Simulation summary

tetragonal ScY2MgAs (P4/mmm) by DFT-LDA → heat of formation -0.37 eV/atom
monoclinic OsRbOBr4 (C2/m) by SevenNet-0 (machine-learned potential) (remark: doubtful: it includes the strain energy of another functional's geometry) → heat of formation -0.97 eV/atom
α-cristobalite SiO2 by r2SCAN meta-GGA → heat of formation -3.02 eV/atom; vs experiment: formation enthalpy = -909.5 kJ/mol (α-cristobalite, 298 K)
orthorhombic Pd2Cs4Te3Se (Cmc21), Cm-ordered, unlike-pair fraction 50% by optB88-vdW (remark: doubtful: it includes the strain energy of another functional's geometry) → heat of formation -0.88 eV/atom
cubic AuAgMg2 (Fm-3m) by r2SCAN meta-GGA → heat of formation -0.43 eV/atom
Rb2ZnNiF6 (Fm-3m) by r²SCAN+U → heat of formation -2.74 eV/atom
monoclinic BiTl2P2S7 (C2/c) by DFT (PBE) → heat of formation -0.39 eV/atom
tetragonal AlGa3Ti2 (I-4m2) by r2SCAN meta-GGA → heat of formation -0.48 eV/atom
Ba7Pd4Pt (Cm) by r2SCAN meta-GGA → heat of formation -0.54 eV/atom
monoclinic ThSc2Rb3Te6 (C2/m) by r²SCAN+rVV10 → heat of formation -1.44 eV/atom
rhombohedral Pt8La3Ge (R3m) by r2SCAN meta-GGA → heat of formation -1.00 eV/atom
orthorhombic Al6Sc5Y (Immm) by r2SCAN meta-GGA → heat of formation -0.45 eV/atom
hexagonal SnIn3Mg3 (P63/m) by r2SCAN meta-GGA → heat of formation -0.02 eV/atom
hexagonal Al3NiCa3Si2 (P-62m) by MACE-MPA-0 (machine-learned potential) → heat of formation -0.46 eV/atom
Mg6PdGa (I4/mmm) by r2SCAN meta-GGA → heat of formation -0.22 eV/atom
CdSb-type ZnAs by r2SCAN meta-GGA → heat of formation -0.20 eV/atom
rhombohedral Zn5SSe3Te (R3m) by r²SCAN+rVV10 → heat of formation -0.77 eV/atom
trigonal Zr5S2Se6Te2 (P3m1) by DFT-LDA (remark: doubtful: it includes the strain energy of another functional's geometry) → heat of formation -1.28 eV/atom
triclinic Ag4Mg2Si2Se5S3 (P1) by DFT (PBEsol) → heat of formation -0.55 eV/atom
orthorhombic Ga5Ru4Ti (Cmmm) by r2SCAN meta-GGA → heat of formation -0.51 eV/atom
rhombohedral Ge5Si3C2 (R3m) by PET-MAD-S 1.6 (machine-learned potential) → heat of formation 0.44 eV/atom
tetragonal InMgBa4 (P4/mmm) by LAK (remark: doubtful: it includes the strain energy of another functional's geometry) → heat of formation -0.22 eV/atom
tetragonal Ni2CuY3 (P4/mmm) by DFT (PBEsol) → heat of formation -0.31 eV/atom
hexagonal Gd5Sb3 (P63/mcm) by r²SCAN+rVV10 → heat of formation -1.12 eV/atom; vs experiment: formation enthalpy = -880 kJ/mol (powder, 300 K, calorimetry)
tetragonal Li8Zn4GaGe2VS16 (I-4) by r²SCAN+rVV10 → heat of formation -1.08 eV/atom
monoclinic ZrHfB (P2/m) by r2SCAN meta-GGA → heat of formation -0.51 eV/atom
orthorhombic PdK2F3Cl (Amm2) by DFT (PBEsol) → heat of formation -1.96 eV/atom
rhombohedral Ag3Cs3As2 (R-3m) by r²SCAN+rVV10 → heat of formation -0.44 eV/atom
orthorhombic CaB2C2 (Pnnm) by r²SCAN+rVV10 (remark: doubtful: it includes the strain energy of another functional's geometry) → heat of formation -0.33 eV/atom
monoclinic Tl2Na3KI6 (C2/m) by r²SCAN+rVV10 → heat of formation -1.25 eV/atom
monoclinic Cs3SiTe3 (C2/m) by r²SCAN+rVV10 → heat of formation -1.02 eV/atom
orthorhombic YGe3 (Cmcm) by DFT (PBEsol) → heat of formation -0.54 eV/atom